Simulation summary

We ran r2SCAN on SrLa$_{4}$ON$_{4}$ (I4/m) (remark: has imaginary modes; without LO-TO splitting) and found that its ω$_{max}$(Γ) is 402 cm⁻¹.
Experimentally, Ag2Ta4O11 (R-3c) has a band gap of 3.9 eV (powder). When Ag$_{2}$Ta$_{4}$O$_{11}$ (R-3c) is calculated with r2SCANh, the calculated band-gap energy is 3.82 eV.
When antisite Si on the O site in Si$_{0.4}$N$_{0.4}$O$_{0.2}$ glass (mean over sites) is calculated with HSE06 (remark: this method failed its lab check in oxides; a learned potential made the glass), the (2+/+) defect level above the top of the valence band is 1.70 eV, the (2+/+) defect level below the bottom of the conduction band is 2.99 eV, the (+/0) defect level above the top of the valence band is 1.88 eV, the (+/0) defect level below the bottom of the conduction band is 2.80 eV, the (0/-) defect level above the top of the valence band is 3.41 eV and the (0/-) defect level below the bottom of the conduction band is 1.27 eV.
We ran r2SCAN on CaMg2H6 (P4/mmm) (+1.6% biaxial strain in the (110) plane) and found that its lowest optical phonon frequency at Γ (imaginary shown as negative) is 129.6 cm⁻¹, its average electronic part of the relative permittivity is 3.522 and its long-wavelength index of refraction (isotropic average) is 1.877.
We ran r2SCAN on Ca$_{4}$TlPb$_{3}$ (P4/mmm) and found that its average volume per atom is 29.8 Å^3/atom.
We ran r2SCAN on Ba2Ca3Si4 (C2/m) and found that its bulk resistivity times mean free path along the axis where the product is largest is 257 ×10⁻¹⁶ Ω m² and its transport spin polarization P$_{t}$ is 5 %.
We ran r2SCAN on Sr$_{3}$MoO$_{6}$ (R-3) and found that its K/μ is 2.71, its P-wave velocity V$_{P}$ is 5.66 km/s, its transverse sound velocity is 2.82 km/s, its Debye-averaged speed of sound is 3.16 km/s, its Θ$_{D}$ is 374 K and its minimum lattice thermal conductivity κ$_{min}$ is 0.99 W m-1 K-1.
When Si on Ga's site next to a vacancy of In in InGaZnO4 (P2/m) (an ordered alloy) is calculated with r2SCAN (remark: Si_Ga–v_In can rearrange into a lower defect), the association energy for (Si$_{\mathrm{Ga}}$–V$_{\mathrm{In}}$)[-] formed from Si$_{\mathrm{Ga}}$[+] + V$_{\mathrm{In}}$[2-] (positive if bound) is 0.81 eV and the association energy for (Si$_{\mathrm{Ga}}$–V$_{\mathrm{In}}$)[2-] formed from Si$_{\mathrm{Ga}}$[+] + V$_{\mathrm{In}}$[3-] (positive if bound) is 1.06 eV.
When BaYAuS$_{3}$ (Cmcm) is calculated with r2SCAN, the E above hull is 72 meV per atom, the cohesive energy is 4.91 eV/atom, the density is 5.92 g/cm3 and the E$_{form}$ (SOC) is -1.836 eV/atom.
When K$_{2}$CaCdP$_{2}$ (Ibam) is calculated with r2SCAN+rVV10, the electron density-of-states effective mass is 0.26 m_e, the electron effective density of states (Nc) at 300 K is 3.3e+18 cm⁻³, the ΔE to next CB is 0.38 eV, the valence-band hole effective mass is 1.3 m_e, the valence band DOS mass is 2.3 m_e and the effective valence band density of states (300 K) is 8.8e+19 cm⁻³.
When ML ZrSe$_{3}$ supported on ZrTe$_{2}$ is calculated with r2SCAN+rVV10 with HSE06 band edges (remark: this method failed a lab check: a barrier's change between two contacts, against spectra), the E$_{c}$ − E$_{F}$ at the interface is 0.450 eV and the E$_{F}$ − E$_{v}$ at the interface is 0.774 eV.
We ran r2SCAN on a Sn-on-Al substitution in SrGa$_{3}$Al$_{4}$ (P4/mmm) (1 in 16) and found that its length of lattice vector a is 4.565 Å, its c-axis length is 7.899 Å, its mean dopant-site bond length (CN = 5) is 2.761 Å and its ΔV$_{atom}$/V$_{atom}$ is 2.095 %.
We ran r2SCAN+U ΔSCF, scaled to measurement on CsRb$_{2}$CaH$_{5}$ (Immm) and found that its estimated energy of the first Ce³⁺ 4f–5d absorption band is 2.16 eV.
We ran r2SCAN + spin-orbit coupling on holes in CuGa(SO$_{4}$)$_{2}$ (C2/m) (remark: The holes are so heavy that they may hop rather than move in bands, which the calculation assumes) and found that its thermoelectric power (TEP) at 300 K with doping of 1e+18 per cubic centimetre is 805 μV/K, its thermoelectric power (TEP) at 300 K with doping of 1e+19 per cubic centimetre is 607 μV/K, its thermoelectric power (TEP) at 300 K with doping of 1e+20 per cubic centimetre is 408 μV/K and its thermoelectric power (TEP) at 300 K with doping of 1e+21 per cubic centimetre is 207 μV/K.
We ran r2SCAN+U shifted to the HSE06 gap on Zn$_{2}$Ta$_{2}$VO$_{8}$ (C2/c) and found that its refractive index at 589 nm at 33° to the c axis is 2.28, its index of refraction along b at a wavelength of 589 nm is 2.31 and its index of refraction at 34° to the a-axis for a wavelength of 589 nm is 2.33.
When In$_{3}$AlAs$_{2}$Sb$_{2}$ (Cmm2) is calculated with r2SCAN, the average volume per atom is 30.2 Å^3/atom.